Simulation summary

Task: estimate the first-order quasi-harmonic phonons in HSE06 (with r2SCAN's k-mesh correction) result for CuInSnS4 [Imma].
Answer: coefficient of linear thermal expansion αL at room temperature, averaged over directions (HSE06 hybrid functional) 13.5 ×10⁻⁶ K⁻¹, average linear CTE (300–1000 K, HSE06) 14.3 ×10⁻⁶ K⁻¹, average Grüneisen parameter at room temperature (HSE06) 1.62, HSE06 thermal pressure coefficient at room temperature 2.92 MPa/K, HSE06 bulk modulus (Reuss average) at room temperature 69.0 GPa and isobaric molar heat capacity at room temperature using the HSE06 hybrid functional 163.1 J/(mol K)

Experiment gives HfSiO4 (I41/amd) a linear thermal expansion coefficient of 2.77 10⁻⁶/K (polycrystal, 298 K, high-temperature XRD).
Q: What does first-order quasi-harmonic phonons in HSE06 (with r2SCAN's k-mesh correction) give for HfSiO4 [I41/amd]?
A: The coefficient of linear thermal expansion αL at room temperature, averaged over directions (HSE06 hybrid functional) is 2.9 ×10⁻⁶ K⁻¹, the average linear CTE (300–1000 K, HSE06) is 3.9 ×10⁻⁶ K⁻¹, the average Grüneisen parameter at room temperature (HSE06) is 0.76, the HSE06 thermal pressure coefficient at room temperature is 1.94 MPa/K, the HSE06 bulk modulus (Reuss average) at room temperature is 224.8 GPa and the isobaric molar heat capacity at room temperature using the HSE06 hybrid functional is 99.6 J/(mol K).

Task: estimate the first-order quasi-harmonic phonons in HSE06 (with r2SCAN's k-mesh correction) result for SrY4Ge3Si2O17 [P21/m].
Answer: coefficient of linear thermal expansion αL at room temperature, averaged over directions (HSE06 hybrid functional) 3.2 ×10⁻⁶ K⁻¹, average linear CTE (300–1000 K, HSE06) 4.4 ×10⁻⁶ K⁻¹, average Grüneisen parameter at room temperature (HSE06) 0.43, HSE06 thermal pressure coefficient at room temperature 0.93 MPa/K, HSE06 bulk modulus (Reuss average) at room temperature 94.6 GPa and isobaric molar heat capacity at room temperature using the HSE06 hybrid functional 489 J/(mol K)

Task: estimate the first-order quasi-harmonic phonons in HSE06 (with r2SCAN's k-mesh correction) result for NaSrCu [Cmcm].
Answer: coefficient of linear thermal expansion αL at room temperature, averaged over directions (HSE06 hybrid functional) 31.9 ×10⁻⁶ K⁻¹, average Grüneisen parameter at room temperature (HSE06) 1.01, HSE06 thermal pressure coefficient at room temperature 1.25 MPa/K, HSE06 bulk modulus (Reuss average) at room temperature 11.6 GPa, isobaric molar heat capacity at room temperature using the HSE06 hybrid functional 76.5 J/(mol K) and mean atomic volume at room temperature from the HSE06 hybrid functional with lattice vibrations included 33.89 Å3/atom

In the lab, ScAlO3 (Pnma) shows a linear thermal expansion coefficient of 9 10⁻⁶/K (283 to 1373 K, high-temperature X-ray powder diffraction) and a bulk modulus of 232 GPa (orthorhombic perovskite, 298 K).
Task: estimate the first-order quasi-harmonic phonons in HSE06 (with r2SCAN's k-mesh correction) result for orthorhombic perovskite ScAlO3.
Answer: coefficient of linear thermal expansion αL at room temperature, averaged over directions (HSE06 hybrid functional) 7.3 ×10⁻⁶ K⁻¹, average linear CTE (300–1000 K, HSE06) 9.1 ×10⁻⁶ K⁻¹, average Grüneisen parameter at room temperature (HSE06) 1.53, HSE06 thermal pressure coefficient at room temperature 4.75 MPa/K, HSE06 bulk modulus (Reuss average) at room temperature 215.7 GPa and isobaric molar heat capacity at room temperature using the HSE06 hybrid functional 88.5 J/(mol K)

Task: estimate the first-order quasi-harmonic phonons in HSE06 (with r2SCAN's k-mesh correction) result for La2InTe [R-3m].
Answer: coefficient of linear thermal expansion αL at room temperature, averaged over directions (HSE06 hybrid functional) 9.8 ×10⁻⁶ K⁻¹, average linear CTE (300–1000 K, HSE06) 10.1 ×10⁻⁶ K⁻¹, average Grüneisen parameter at room temperature (HSE06) 1.22, HSE06 thermal pressure coefficient at room temperature 1.44 MPa/K, HSE06 bulk modulus (Reuss average) at room temperature 47.8 GPa and isobaric molar heat capacity at room temperature using the HSE06 hybrid functional 100.0 J/(mol K)

Task: estimate the first-order quasi-harmonic phonons in HSE06 (with r2SCAN's k-mesh correction) result for CuPN2 [I-42d].
Answer: coefficient of linear thermal expansion αL at room temperature, averaged over directions (HSE06 hybrid functional) 7.4 ×10⁻⁶ K⁻¹, average linear CTE (300–1000 K, HSE06) 8.9 ×10⁻⁶ K⁻¹, average Grüneisen parameter at room temperature (HSE06) 1.68, HSE06 thermal pressure coefficient at room temperature 4.55 MPa/K, HSE06 bulk modulus (Reuss average) at room temperature 201.9 GPa and isobaric molar heat capacity at room temperature using the HSE06 hybrid functional 64.0 J/(mol K)

Task: estimate the first-order quasi-harmonic phonons in HSE06 (with r2SCAN's k-mesh correction) result for SrNb2O4 [Pbcm].
Answer: coefficient of linear thermal expansion αL at room temperature, averaged over directions (HSE06 hybrid functional) 6.1 ×10⁻⁶ K⁻¹, average linear CTE (300–1000 K, HSE06) 7.3 ×10⁻⁶ K⁻¹, average Grüneisen parameter at room temperature (HSE06) 1.23, HSE06 thermal pressure coefficient at room temperature 2.90 MPa/K, HSE06 bulk modulus (Reuss average) at room temperature 157.7 GPa and isobaric molar heat capacity at room temperature using the HSE06 hybrid functional 133.0 J/(mol K)

Task: estimate the first-order quasi-harmonic phonons in HSE06 (with r2SCAN's k-mesh correction) result for LiNb3O8 [P21/c].
Answer: coefficient of linear thermal expansion αL at room temperature, averaged over directions (HSE06 hybrid functional) 11.2 ×10⁻⁶ K⁻¹, average linear CTE (300–1000 K, HSE06) 12.7 ×10⁻⁶ K⁻¹, average Grüneisen parameter at room temperature (HSE06) 1.21, HSE06 thermal pressure coefficient at room temperature 3.27 MPa/K, HSE06 bulk modulus (Reuss average) at room temperature 92.8 GPa and isobaric molar heat capacity at room temperature using the HSE06 hybrid functional 227 J/(mol K)

Task: estimate the first-order quasi-harmonic phonons in HSE06 (with r2SCAN's k-mesh correction) result for GaGePN4 [R3].
Answer: coefficient of linear thermal expansion αL at room temperature, averaged over directions (HSE06 hybrid functional) 1.6 ×10⁻⁶ K⁻¹, average linear CTE (300–1000 K, HSE06) 3.0 ×10⁻⁶ K⁻¹, average Grüneisen parameter at room temperature (HSE06) 0.47, HSE06 thermal pressure coefficient at room temperature 1.02 MPa/K, HSE06 bulk modulus (Reuss average) at room temperature 211.7 GPa and isobaric molar heat capacity at room temperature using the HSE06 hybrid functional 106.4 J/(mol K)

Task: estimate the first-order quasi-harmonic phonons in HSE06 (with r2SCAN's k-mesh correction) result for AlGe2P [Pmm2].
Answer: coefficient of linear thermal expansion αL at room temperature, averaged over directions (HSE06 hybrid functional) 4.1 ×10⁻⁶ K⁻¹, average linear CTE (300–1000 K, HSE06) 4.9 ×10⁻⁶ K⁻¹, average Grüneisen parameter at room temperature (HSE06) 0.59, HSE06 thermal pressure coefficient at room temperature 0.98 MPa/K, HSE06 bulk modulus (Reuss average) at room temperature 79.3 GPa and isobaric molar heat capacity at room temperature using the HSE06 hybrid functional 87.2 J/(mol K)

Measurements on GeO2 (P42/mnm) find a linear thermal expansion coefficient of 4.51 10⁻⁶/K (tetragonal, 300 K, directional average), a Grüneisen parameter of 1.166 (rutile, 293 K, thermal, from Hill average bulk modulus, ultrasonic pulse), a bulk modulus of 259 GPa (tetragonal) and a heat capacity of 50.166 J/(mol K) (crII, 298.15 K).
Q: What does first-order quasi-harmonic phonons in HSE06 (with r2SCAN's k-mesh correction) give for argutite (GeO2)?
A: The coefficient of linear thermal expansion αL at room temperature, averaged over directions (HSE06 hybrid functional) is 5.2 ×10⁻⁶ K⁻¹, the average linear CTE (300–1000 K, HSE06) is 6.8 ×10⁻⁶ K⁻¹, the average Grüneisen parameter at room temperature (HSE06) is 1.21, the HSE06 thermal pressure coefficient at room temperature is 3.64 MPa/K, the HSE06 bulk modulus (Reuss average) at room temperature is 232.0 GPa and the isobaric molar heat capacity at room temperature using the HSE06 hybrid functional is 51.0 J/(mol K).

Task: estimate the first-order quasi-harmonic phonons in HSE06 (with r2SCAN's k-mesh correction) result for CaRh2O4 [Pnma].
Answer: coefficient of linear thermal expansion αL at room temperature, averaged over directions (HSE06 hybrid functional) 6.73 ×10⁻⁶ K⁻¹, average linear CTE (300–1000 K, HSE06) 8.2 ×10⁻⁶ K⁻¹, average Grüneisen parameter at room temperature (HSE06) 1.42, HSE06 thermal pressure coefficient at room temperature 4.03 MPa/K, HSE06 bulk modulus (Reuss average) at room temperature 196.8 GPa and isobaric molar heat capacity at room temperature using the HSE06 hybrid functional 130.2 J/(mol K)

Q: What does first-order quasi-harmonic phonons in HSE06 (with r2SCAN's k-mesh correction) give for ZnP2N4 [R-3]?
A: The coefficient of linear thermal expansion αL at room temperature, averaged over directions (HSE06 hybrid functional) is 2.3 ×10⁻⁶ K⁻¹, the average linear CTE (300–1000 K, HSE06) is 3.7 ×10⁻⁶ K⁻¹, the average Grüneisen parameter at room temperature (HSE06) is 0.68, the HSE06 thermal pressure coefficient at room temperature is 1.51 MPa/K, the HSE06 bulk modulus (Reuss average) at room temperature is 220.7 GPa and the isobaric molar heat capacity at room temperature using the HSE06 hybrid functional is 100.1 J/(mol K).

Task: estimate the first-order quasi-harmonic phonons in HSE06 (with r2SCAN's k-mesh correction) result for Y2HfO5 [Cmcm].
Answer: coefficient of linear thermal expansion αL at room temperature, averaged over directions (HSE06 hybrid functional) 4.5 ×10⁻⁶ K⁻¹, average linear CTE (300–1000 K, HSE06) 5.6 ×10⁻⁶ K⁻¹, average Grüneisen parameter at room temperature (HSE06) 0.96, HSE06 thermal pressure coefficient at room temperature 2.03 MPa/K, HSE06 bulk modulus (Reuss average) at room temperature 149.8 GPa and isobaric molar heat capacity at room temperature using the HSE06 hybrid functional 158.4 J/(mol K)

Task: estimate the first-order quasi-harmonic phonons in HSE06 (with r2SCAN's k-mesh correction) result for chalcopyrite ZnGeAs2.
Answer: coefficient of linear thermal expansion αL at room temperature, averaged over directions (HSE06 hybrid functional) 6.9 ×10⁻⁶ K⁻¹, average linear CTE (300–1000 K, HSE06) 7.5 ×10⁻⁶ K⁻¹, average Grüneisen parameter at room temperature (HSE06) 0.83, HSE06 thermal pressure coefficient at room temperature 1.41 MPa/K, HSE06 bulk modulus (Reuss average) at room temperature 66.6 GPa and isobaric molar heat capacity at room temperature using the HSE06 hybrid functional 93.6 J/(mol K)

Task: estimate the first-order quasi-harmonic phonons in HSE06 (with r2SCAN's k-mesh correction) result for CaPt2AuB [P4mm].
Answer: coefficient of linear thermal expansion αL at room temperature, averaged over directions (HSE06 hybrid functional) 9.8 ×10⁻⁶ K⁻¹, average linear CTE (300–1000 K, HSE06) 10.5 ×10⁻⁶ K⁻¹, average Grüneisen parameter at room temperature (HSE06) 1.89, HSE06 thermal pressure coefficient at room temperature 4.35 MPa/K, HSE06 bulk modulus (Reuss average) at room temperature 143.7 GPa and isobaric molar heat capacity at room temperature using the HSE06 hybrid functional 115.0 J/(mol K)